DFT results

At the r2SCAN's bands fitted to HSE06's (with spin-orbit coupling) level, Rb2Sn2S3 (I2_13, cubic) shows a SOC-included HSE06 gap of the input bands of 1.42 eV. According to DFT (r2SCAN), Hf6RhSb2 (P-62m) has a bare Drude plasma energy of 3.49 eV, a smallest eigenvalue of the unscreened plasma frequency tensor of 1.82 eV, an energy of the lowest plasmon mode of 18.07 eV, a negative of the ratio of the real to the imaginary part of the permittivity at 633 nm of 0.06, a solar absorptivity of the opaque material of 44 % and a visible light transmission (VLT) through a 10 nm film of 23 %. According to DFT (r2SCAN), Cs2TiO(P2O7) (Pnma, orthorhombic) has a volume per atom of 18.2 Å³/atom. Experiment gives it a volume of 17.80 Å³/atom (293 K, diffraction). According to DFT (r2SCAN), SrCa3Hf4O12 (Pm, monoclinic) (remark: without LO-TO splitting) has an ω_max(Γ) of 798 cm-1.